DFT results

Compound  Space group  Case  Theory  Result  experiment
RaMg2Cl6  P-31m  -  r2SCAN+rVV10  mean atomic volume 27.8 Å³ per atom  -
Al$_5$PAs$_2$Sb$_2$  Cm  -  GGA-PBE  theoretical lowest direct band-gap energy E$_{dir}$ 1.167 eV  -
Li$_3$As (lithium arsenide)  P6$_3$/mmc  same cell size and shape as Li$_3$P  GGA-PBE  hole eff. mass (directional harmonic avg.) 0.529 m_e  -
VSbO$_4$  C2/c  -  r²SCAN  high-frequency dielectric constant 5.99  -
LiPt$_2$Zn intermetallic  Fm$\bar{3}$m  -  r²SCAN  density ρ 14.39 g cm⁻³; energy of cohesion 4.24 eV per atom; N(E$_F$) 0.28 per eV per atom  -
Si$_2$CN$_4$  Aea2  -  r2SCAN+rVV10 with independent particles and HSE06's gap  independent-particle electronic dielectric constant 3.35; constringence 35.6; spread of the absorption onset energy E$_{onset}$ between polarisations 0.32 eV; α(589 nm) 0.00 per μm  -
bcc Sn  -  -  PBE+D3(BJ)  mean atomic volume 26.2 Å³ per atom  Sn (I41/amd): volume 27.05 Å³/atom (diffraction)
TiTaVAl$_5$ intermetallic  P4/mmm  -  PET-OMAD-S (machine-learned potential)  polycrystalline shear modulus in the Voigt-Reuss-Hill approximation 73.80 GPa; E$_{Hill}$ 184.1 GPa; C11 181.4 GPa; C12 112.3 GPa; C13 78.22 GPa; C33 192.9 GPa  -
Li$_3$Ga$_2$ intermetallic  R$\bar{3}$m  shear strain of +5.4% between the [0001] and [11$\bar{2}$0] directions  r²SCAN  resistivity ρ at 300 K 12.7 μΩ-cm  -
zinc-blende BePo  -  -  r²SCAN  formation energy from the elements -0.13 eV per atom  -
RbCuS (rubidium copper sulfide)  P6$_3$/mmc  -  PET-OMAD, quasi-harmonic to first order (on a structure that the potential relaxed and DFT didn't)  average linear thermal expansion coefficient at 300 K (machine-learning potential) 21.8 ppm/°C; a-axis CTE at 300 K (MLIP) 12.3 ppm/°C; linear thermal expansivity parallel to b at T = 300 K (machine-learned force field) 12.3 ppm/°C; axial thermal expansivity (1/c)(dc/dT) at 300 K from an ML potential 40.9 ppm/°C  -
orthorhombic CrI$_2$  -  2D sheet, N = 4 layers  PET-OMat-S+D3(BJ) (machine-learned potential)  cleavage energy E$_{cl}$ 0.27 J/m^2  -
IrRhAl$_2$ intermetallic  P3m1  -  GGA-PBEsol  direction-averaged ρλ 8.067 10⁻¹⁶ Ω m²; basal-plane resistivity scaling figure of merit (ρ$_{0λ}$) 6.116 10⁻¹⁶ Ω m²; product of resistivity and electron mean free path along the c direction 22.29 10⁻¹⁶ Ω m²; Poisson's ratio (Hill) 0.337; aggregate compressional wave velocity V$_P$ 5.095 km/s; speed of sound (shear waves, polycrystal) 2.524 km/s  -
HfTa$_2$C$_3$ (hafnium tantalum carbide)  P$\bar{3}$m1  -  r²SCAN  mean atomic volume 11.5 Å³ per atom  -
KH$_3$CO  P2$_1$/m  -  r²SCAN  density ρ 1.76 g cm⁻³; formation energy with respect to competing phases 123 meV/atom; energy of cohesion 3.76 eV per atom  -
CuCrF$_6$ (copper chromium fluoride)  R$\bar{3}$  -  r²SCAN  net magnetic moment μ 0.12 Bohr magnetons per atom  -
spinel CdLu$_2$Se$_4$  -  +1% biaxial strain parallel to (110)  GGA-PBEsol  hole eff. mass (directional harmonic avg.) 0.273 m_e; strain energy 1.425 meV/atom; mean in-plane stress (negative in compression) 0.921 GPa  -
Cu$_2$Ca$_3$O$_4$Br$_2$  I4/mmm  -  r²SCAN  lowest plasma energy ħω_p over all polarisations 0.07 eV; solar absorptance α$_s$ (flat surface) 71 %; −ε$_1$/ε$_2$ at 633 nm 0.00; reflectance at 633 nm 14 %; visible light transmittance of a film 10 nm thick 91 %  -
NaNi2GeO6  C2/m  -  r2SCAN+rVV10  density ρ 4.47 g cm⁻³; formation energy with respect to competing phases 30 meV/atom; energy of cohesion 4.66 eV per atom; N(E$_F$) 0.28 per eV per atom  -
FeZn$_2$OCl$_5$  Pmm2  -  r2SCAN+U+rVV10  density ρ 3.32 g cm⁻³; formation energy with respect to competing phases 15 meV/atom  -
ZrSnTe  P4/nmm  -  r²SCAN  theoretical electronic band gap 0.00 eV  -
PbHgO2  R-3m  -  LDA  theoretical lowest direct band-gap energy E$_{dir}$ 1.609 eV  -
zinc-blende BeS  F-43m  -  r2SCAN+D3(BJ)  electron effective mass 0.36 m_e  -
crystal of GaAs grown at anion share 0.6 and a temperature of 650 °C, with zinc doping of 10^19.7 per cm³  -  -  VASP (PBEsol with hybrid band edges)  log10 of the hole concentration in cm⁻³ 19.68; log10 of the compensating charge concentration in cm⁻³ 17.87; log₁₀(solubility/cm⁻³) 19.74; chemical-potential supersaturation -0.0150 eV  -
WOBr$_3$  C2/m  -  r2SCAN+rVV10  density ρ 5.62 g cm⁻³; energy of cohesion 4.21 eV per atom  WOBr3 (phase not stated): density 5.87 g/cm³
zinc-blende ZnSe  F$\bar{4}$3m  +2% axial strain in the [001] direction  GGA-PBEsol  lowest zone-center optical phonon frequency (negative if imaginary) 207.1 cm^-1; average κ$_L$ at 300 K 18.99 W m⁻¹ K⁻¹; lattice thermal conductivity κ$_⊥$ (normal to c) at 300 K 18.71 W m⁻¹ K⁻¹; κ$_L$ along the c axis at 300 K 19.55 W m⁻¹ K⁻¹; lattice thermal conductivity (κ$_{xx}$ + κ$_{yy}$ + κ$_{zz}$)/3 at 300 K with one isotope per element 19.97 W m⁻¹ K⁻¹  unstrained ZnSe (F-43m): thermal conductivity 0.19 W/(cm K) (298 K)
Na$_2$AgSb (sodium silver antimonide)  Cmcm  -  r²SCAN  ε$_∞$ used in AMSET 10.4  -
Sr$_2$CrMoO$_6$ (strontium chromium molybdenum oxide)  Fm$\bar{3}$m  transition: Curie  PBE force theorem  θ$_{CW}$ (magnetic force theorem) 644 K; magnon bandwidth from the magnetic force theorem 207 meV; spin-wave stiffness constant (magnetic force theorem) 888 meV Å²  -
WOI4  I4/m  -  r2SCAN+rVV10  mean atomic volume 30.9 Å³ per atom  -
LiPSe$_3$  C2/m  -  r²SCAN  high-frequency dielectric constant 6.81; lowest optical phonon frequency at Γ -16 cm^-1; ω$_{max}$(Γ) with LO–TO splitting 497 cm^-1  -
BeNiF$_6$ (beryllium nickel fluoride)  R$\bar{3}$  -  HSE  theoretical electronic band gap 3.68 eV  -
TaWNbRu intermetallic  F$\bar{4}$3m  -  r²SCAN  C44 99.21 GPa; direction-averaged Drude plasma frequency 3.519 eV; direction-averaged ρλ 20.89 10⁻¹⁶ Ω m²; Poisson's ratio (Hill) 0.299; aggregate compressional wave velocity V$_P$ 5.376 km/s; speed of sound (shear waves, polycrystal) 2.876 km/s  -